Within r²SCAN+rVV10, indium bismuthide (InBi) (space group #225) is found to have a formation energy of 0.02 eV atom⁻¹.
Sr2Ru2Ga3 (space group #12) was studied in DFT (r2SCAN), where its real relative permittivity (n² − k²) at 633 nm equals -4.2 and its imaginary relative permittivity (2nk) at 633 nm equals 14.
Within hybrid DFT (HSE06), iridium pernitride (IrN2) (space group #14) (ε_[100] = +0.75%, uniaxial) is found to have a lowest optical-branch frequency at the BZ center (negative for an imaginary mode) of 182.6 cm^-1.
Within DFT (r2SCAN), LiAc2SbO6 (space group #12) is found to have a number of 6d electrons per actinium atom in filled states of 1.1, a band center ε_6d − E_VBM of occupied Ac states of -2.20 eV, a number of 5f electrons per actinium atom in filled states of 0.4, a band center ε_5f − E_VBM of occupied Ac states of -1.91 eV, a number of 5s electrons per antimony atom in filled states of 0.6 and a band center ε_5s − E_VBM of occupied Sb states of -7.18 eV.
Within hybrid DFT (HSE06), NaLiZnSeS (space group #8) is found to have an electron effective mass m* of 0.20 m₀.
HgBeS2 (space group #122) was studied in DFT (r2SCAN), where its convex hull distance ΔE_hull equals 45 meV/atom, its cohesive energy (E_coh) equals 3.23 eV atom⁻¹, its volumetric mass density equals 5.92 g/cm^3 and its formation enthalpy with spin-orbit coupling equals -0.694 eV atom⁻¹.
Within DFT (r2SCAN), Ho2AlSi2 (space group Immm) is found to have a lightness (L*) of 76, a colour parameter a* of -1, a CIELAB b* of 1 and a C* value in CIELAB color space of 1.
Within DFT (r2SCAN), YMg5 (space group #123) is found to have a B_0 of 41 GPa.
Within hybrid DFT (HSE06), strontium manganite (SrMnO3) (space group #186) is found to have a calculated band gap of 3.90 eV. Experimentally, SrMnO3 (4H hexagonal perovskite, P63/mmc) has a band gap of 2.5 eV (film, UV-Vis transmission).
tantalum (Ta) (space group #113) was studied in DFT (r2SCAN), where its 1D u_rms(Ta) at 0 K equals 0.029 Å.
BaMgGe (space group #129) was studied in DFT (r2SCAN), where its B/G equals 1.42, its longitudinal sound velocity equals 3.89 km/s, its S-wave velocity V_S equals 2.35 km/s, its average sound speed v_avg equals 2.59 km/s, its Debye characteristic temperature equals 252 K and its theoretical minimum κ_L equals 0.51 W/m-K.
MgTiIrGa (space group #216) was studied in DFT-PBEsol (remark: doubtful), where its average ε_∞ equals 21.33 and its isotropically averaged refractive index n(λ → ∞) equals 4.619.
Within DFT (r2SCAN), Ba5Ti2N6 (space group P-1) is found to have a second-order elastic constant C11 of 93.6 GPa, a second-order elastic constant C12 of 41.6 GPa, a second-order elastic constant C13 of 39.2 GPa, a second-order elastic constant C22 of 127 GPa, a second-order elastic constant C23 of 50.2 GPa and a second-order elastic constant C33 of 101 GPa.
Within hybrid DFT (HSE06), Si substituting for Al in CaAu8Al4 (space group C2/m) (1 in 8) is found to have a ΔE_sub of 1.23 eV.
A neutral missing Ga atom (VGa) (site 1 of 2) in In2GaN3 (space group #146) (24-atom simulation cell) was studied in DFT-PBEsol, where its total magnetization of the cell equals 2.996 μB and its maximum local spin moment equals 0.581 μB.
Er at the Zr position (ErZr) in zirconium disulfide (ZrS2) (space group #166) (defect formation energy minimized over growth conditions) was studied in r²SCAN+rVV10 with HSE06 band edges, where its E_form (E_F at midgap) equals 0.97 eV.